{"compound": "CrY2O4", "space_group": "I4/mmm, No. 139", "method": "r2SCAN+U", "largest atomic moment [μB]": 2.83, "magnetisation [T]": 0.00, "lead of parallel spins over the best other order [meV per magnetic atom]": -128}
{"compound": "FeCsSe2", "space_group": "C2/c, No. 15", "method": "r2SCAN+rVV10", "largest atomic moment [μB]": 3.36, "magnetisation [T]": 0.00, "lead of parallel spins over the best other order [meV per magnetic atom]": -562}
{"compound": "CoHgCs2Cl6", "space_group": "Fm-3m, No. 225", "method": "r2SCAN+rVV10", "largest atomic moment [μB]": 2.56, "magnetisation [T]": 0.00}
{"compound": "RbRuBr6", "space_group": "R-3m", "method": "r2SCAN+rVV10", "largest atomic moment [μB]": 1.78, "magnetisation [T]": 0.00, "lead of parallel spins over the best other order [meV per magnetic atom]": -23.6}
{"compound": "CuSc2H", "space_group": "I-4m2, No. 119", "method": "r2SCAN", "largest atomic moment [μB]": 0.07, "magnetisation [T]": 0.08, "size of the spin polarisation at Fermi level [%]": 18, "lead of parallel spins over the best other order [meV per magnetic atom]": 6}
{"compound": "VNbScB6", "space_group": "P-6m2, No. 187", "method": "r2SCAN", "largest atomic moment [μB]": 0.82, "magnetisation [T]": 0.00, "size of the spin polarisation at Fermi level [%]": 0.0, "lead of parallel spins over the best other order [meV per magnetic atom]": -9}
{"compound": "La3Sn", "space_group": "Pm-3m", "method": "r2SCAN", "largest atomic moment [μB]": 0.18, "magnetisation [T]": 0.08, "size of the spin polarisation at Fermi level [%]": 8, "lead of parallel spins over the best other order [meV per magnetic atom]": 1}
{"compound": "FeLiF4", "space_group": "C2, No. 5", "method": "r2SCAN+U", "largest atomic moment [μB]": 4.02, "magnetisation [T]": 0.00, "lead of parallel spins over the best other order [meV per magnetic atom]": -50}
{"compound": "FeAl3O6", "space_group": "R3", "method": "r2SCAN+U", "largest atomic moment [μB]": 3.94, "magnetisation [T]": 0.00, "lead of parallel spins over the best other order [meV per magnetic atom]": -84}
{"compound": "U3BN", "space_group": "Cmcm, No. 63", "method": "r2SCAN+rVV10", "largest atomic moment [μB]": 1.59, "magnetisation [T]": 0.00, "size of the spin polarisation at Fermi level [%]": 0.0, "lead of parallel spins over the best other order [meV per magnetic atom]": -16}
{"compound": "CsMnF4", "space_group": "P4/n", "experiment": "ordered moment 4 μB (for Mn, 2.2 K, neutron powder diffraction)", "method": "r2SCAN+U", "remark": "the magnetic order is undecided", "largest atomic moment [μB]": 3.29, "magnetisation [T]": 0.46, "lead of parallel spins over the best other order [meV per magnetic atom]": 0.0}
{"compound": "AlCoSi", "space_group": "P4mm, No. 99", "method": "r2SCAN", "largest atomic moment [μB]": 0.59, "magnetisation [T]": 0.00, "size of the spin polarisation at Fermi level [%]": 0.0, "lead of parallel spins over the best other order [meV per magnetic atom]": -1}
{"compound": "OsLaRa2O6", "space_group": "Pc, No. 7", "method": "r2SCAN", "largest atomic moment [μB]": 1.39, "magnetisation [T]": 0.00, "lead of parallel spins over the best other order [meV per magnetic atom]": -13}
{"compound": "MnLi3F5", "space_group": "Cmc2_1, No. 36", "method": "PBE", "largest atomic moment [μB]": 4.07, "magnetisation [T]": 0.00, "lead of parallel spins over the best other order [meV per magnetic atom]": -33}
{"compound": "Ni2Co2MgLa", "space_group": "Imm2, No. 44", "method": "r2SCAN", "largest atomic moment [μB]": 1.60, "magnetisation [T]": 0.41, "size of the spin polarisation at Fermi level [%]": 15, "lead of parallel spins over the best other order [meV per magnetic atom]": 10}
{"compound": "tetragonal bismuth cobaltate", "space_group": "P4mm, No. 99", "experiment": "ordered moment 2.93 μB (tetragonal, for Co, 300 K)", "method": "r2SCAN+U+rVV10", "largest atomic moment [μB]": 2.73, "magnetisation [T]": 0.00, "lead of parallel spins over the best other order [meV per magnetic atom]": -154}
{"compound": "BaMn4O5", "space_group": "Immm", "method": "r2SCAN+U", "largest atomic moment [μB]": 4.20, "magnetisation [T]": 0.00, "lead of parallel spins over the best other order [meV per magnetic atom]": -74}
{"compound": "FeAgSiO4", "space_group": "I-4, No. 82", "method": "r2SCAN+rVV10", "largest atomic moment [μB]": 3.70, "magnetisation [T]": 0.00, "lead of parallel spins over the best other order [meV per magnetic atom]": -8}
{"compound": "Tl6Ni5O18P4", "space_group": "P-1, No. 2", "method": "r2SCAN+U", "remark": "the magnetic order is undecided", "largest atomic moment [μB]": 1.72, "magnetisation [T]": 0.05, "lead of parallel spins over the best other order [meV per magnetic atom]": -3}
{"compound": "Na7Cu2Cl11", "space_group": "P-1", "method": "r2SCAN", "largest atomic moment [μB]": 0.57, "magnetisation [T]": 0.00, "lead of parallel spins over the best other order [meV per magnetic atom]": -4}
{"compound": "AgKCs2F6", "space_group": "Fm-3m, No. 225", "method": "r2SCAN", "largest atomic moment [μB]": 0.96, "magnetisation [T]": 0.00, "lead of parallel spins over the best other order [meV per magnetic atom]": -3}
{"compound": "Eu2Pb3Te5", "space_group": "I4/mmm, No. 139", "method": "r2SCAN+rVV10", "remark": "the magnetic order is undecided", "largest atomic moment [μB]": 6.89, "magnetisation [T]": 0.47, "size of the spin polarisation at Fermi level [%]": 74, "lead of parallel spins over the best other order [meV per magnetic atom]": 0.0}
{"compound": "Mn3Ca7F20", "space_group": "R-3m, No. 166", "method": "r2SCAN+U", "largest atomic moment [μB]": 4.32, "magnetisation [T]": 0.00, "lead of parallel spins over the best other order [meV per magnetic atom]": -4}
{"compound": "MnBeSiO4", "space_group": "P2_1, No. 4", "method": "r2SCAN+U", "largest atomic moment [μB]": 4.15, "magnetisation [T]": 0.00, "lead of parallel spins over the best other order [meV per magnetic atom]": -23}
{"compound": "TiVZnGa", "space_group": "F-43m", "method": "r2SCAN", "largest atomic moment [μB]": 1.96, "magnetisation [T]": 0.39, "size of the spin polarisation at Fermi level [%]": 62, "lead of parallel spins over the best other order [meV per magnetic atom]": 117}
{"compound": "U4Si3", "space_group": "C2/m, No. 12", "method": "r2SCAN", "largest atomic moment [μB]": 1.31, "magnetisation [T]": 0.00, "size of the spin polarisation at Fermi level [%]": 0.0, "lead of parallel spins over the best other order [meV per magnetic atom]": -16}
{"compound": "CrOCl", "space_group": "Pmmn", "method": "r2SCAN+rVV10", "remark": "the magnetic order is undecided", "largest atomic moment [μB]": 2.44, "magnetisation [T]": 0.74, "lead of parallel spins over the best other order [meV per magnetic atom]": 0.0}
{"compound": "Fe2BiAcO6", "space_group": "Pmc2_1, No. 26", "method": "r2SCAN+rVV10", "largest atomic moment [μB]": 3.72, "magnetisation [T]": 0.00, "lead of parallel spins over the best other order [meV per magnetic atom]": -315}
{"compound": "AuEuCl", "space_group": "Pnma, No. 62", "method": "PBE", "largest atomic moment [μB]": 6.75, "magnetisation [T]": 1.04, "lead of parallel spins over the best other order [meV per magnetic atom]": 6}
{"compound": "Cu5Lu6Ca3Si5", "space_group": "P-6m2, No. 187", "method": "r2SCAN", "largest atomic moment [μB]": 0.09, "magnetisation [T]": 0.02, "size of the spin polarisation at Fermi level [%]": 2}
{"compound": "NdTiGe", "space_group": "P4/nmm", "experiment": "ordered moment 2.6 μB (for Nd, 2 K, neutron powder diffraction)", "method": "r2SCAN", "remark": "4f moments left out", "largest atomic moment [μB]": 0.81, "magnetisation [T]": 0.29, "size of the spin polarisation at Fermi level [%]": 23, "lead of parallel spins over the best other order [meV per magnetic atom]": 56}
{"compound": "Ba2CuO5C", "space_group": "I-42m, No. 121", "method": "r2SCAN", "largest atomic moment [μB]": 0.50, "magnetisation [T]": 0.00}